r2SCAN+rVV10 run on orthorhombic Sr2MgBi2 (Cmc21, No. 36), 600 K finished: cubic anharmonic force as a percentage of the harmonic force at classical thermal displacements = 27, percentage of the inverse lifetime of heat-carrying phonons due to four-phonon collisions = 14, off-diagonal contribution to lattice thermal conductivity in percent = 12
TASK run on orthorhombic PbTe2 (Pnnm, No. 58), (001) surface, thickness t = 11.8 Å finished: conduction band minimum below the vacuum level = 3.80 eV
GGA-PBEsol run on Rh2O3(II)-type iron sesquioxide (Pbcn, No. 60), -1.5% (100) biaxial strain (remark: doubtful) finished: average volume per atom = 8.0 Å³/atom [experimental value: unstrained Fe2O3 (R-3c): volume = 10.04 Å³/atom (diffraction)]
r2SCAN+U+rVV10 run on rhombohedral Ag6MnBr12 (R-3, No. 148) finished: N_4d(EF) of Ag in states/(eV·Ag atom) = 0.54, N_3d(EF) of Mn in states/(eV·Mn atom) = 0.42, N_4p(EF) of Br in states/(eV·Br atom) = 0.69
r2SCAN+rVV10 run on rhombohedral Cs4RbCuSb2 (R-3m, No. 166) finished: energy above the convex hull = 32 meV/atom, cohesive energy (E_coh) = 2.19 eV atom⁻¹, calculated density = 4.50 g/cm3, E_form (SOC) = -0.486 eV atom⁻¹
r²SCAN run on tetragonal MgPt5Sb (P4/mmm, No. 123) finished: N_5d(EF) of Pt in states/(eV·Pt atom) = 0.45, N_5s(EF) of Sb in states/(eV·Sb atom) = 0.027, N_5p(EF) of Sb in states/(eV·Sb atom) = 0.25
r²SCAN run on trigonal TlYO3 (P-3c1, No. 165) (remark: without LO-TO splitting) finished: highest phonon wavenumber at q = 0 (without LO–TO splitting) = 582 cm-1
r²SCAN run on LaAgGa3 (I-4m2) finished: mean imaginary dielectric constant ε₂ due to interband transitions at wavelengths of 800 to 2500 nm = 31
r²SCAN run on tetragonal Ru2AuGa3 (P4/mmm, No. 123) finished: average volume per atom = 14.4 Å³/atom
r²SCAN run on orthorhombic Mg5Pd2Pt (Pbam, No. 55) finished: intraband plasma frequency = 5.23 eV, rms band velocity at the Fermi level = 7.89 ×10⁵ m/s, ρλ = 14.8 ×10⁻¹⁶ Ω m², min. plasma freq. = 5.04 eV, max. plasma freq. = 5.56 eV, best-axis ρλ = 13.6 ×10⁻¹⁶ Ω m²
r²SCAN run on tetragonal BaCu2Ga2 (I4/mmm, No. 139), (105) surface finished: vacuum work function = 2.94 eV
GGA-PBEsol run on orthorhombic CaBi2S4 (Cmcm, No. 63) finished: effective mass of electrons = 0.23 m_0
GGA-PBEsol run on rhombohedral MgZnSSe (R3m, No. 160), +2% (10-10) biaxial strain finished: strain component in the direction normal to (10-10) = -1.840 %
r2SCAN+rVV10 run on NiF2(100) (P42/mnm) covered by Nb3Si2(111) (P4/mbm) (remark: this method failed a lab check: work of separation) finished: work of separation = 1.62 J/m^2
r2SCAN+rVV10 run on trigonal Ce(HPO3)2 (P-3m1, No. 164) finished: calculated monolayer energy gap = 1.73 eV
r²SCAN run on tetragonal Mg4Pt5Ga (P4/mmm, No. 123) finished: N_5d(EF) of Pt in states/(eV·Pt atom) = 0.21, N_4s(EF) of Ga in states/(eV·Ga atom) = 0.045, N_4p(EF) of Ga in states/(eV·Ga atom) = 0.28
HSE run on hexagonal Cs3Rb2AgP2 (P63/mmc, No. 194) finished: calculated direct band gap = 1.26 eV, calculated fundamental gap including spin–orbit effects = 0.88 eV
r²SCAN run on LiMgPdSn-type MnFeCoSi finished: √⟨u²⟩ per Cartesian component for Mn at 0 K = 0.036 Å, √⟨u²⟩ per Cartesian component for Fe at 0 K = 0.037 Å, √⟨u²⟩ per Cartesian component for Co at 0 K = 0.037 Å, √⟨u²⟩ per Cartesian component for Si at 0 K = 0.045 Å
r2SCAN+rVV10 run on tetragonal CaAc2InN (P4/mmm, No. 123) finished: N(EF) with SOC = 0.18 per eV per atom
r²SCAN run on Ta7Nb5 (Cmmm) finished: spectral width of the hyperbolic regime = 0.00 eV, mean imaginary dielectric constant ε₂ due to interband transitions at wavelengths of 800 to 2500 nm = 12
r2SCAN+U run on tetragonal CsBa2Mn2F11 (I4/mmm, No. 139) finished: spacing between the uppermost valence band and the next one of like spin = 0.01 eV
r²SCAN run on triclinic K4PbO3(O2) (P-1, No. 2) finished: bulk elastic modulus = 33 GPa
r2SCAN+rVV10 run on trigonal BaSrPd2As2 (P-3m1, No. 164) finished: N_5d(EF) of Ba in states/(eV·Ba atom) = 0.27, N_4d(EF) of Sr in states/(eV·Sr atom) = 0.30, N_4d(EF) of Pd in states/(eV·Pd atom) = 0.59, N_4s(EF) of As in states/(eV·As atom) = 0.021, N_4p(EF) of As in states/(eV·As atom) = 0.96
r²SCAN run on hexagonal Nb4VN5 (P63/mmc, No. 194) finished: bulk elastic modulus = 316 GPa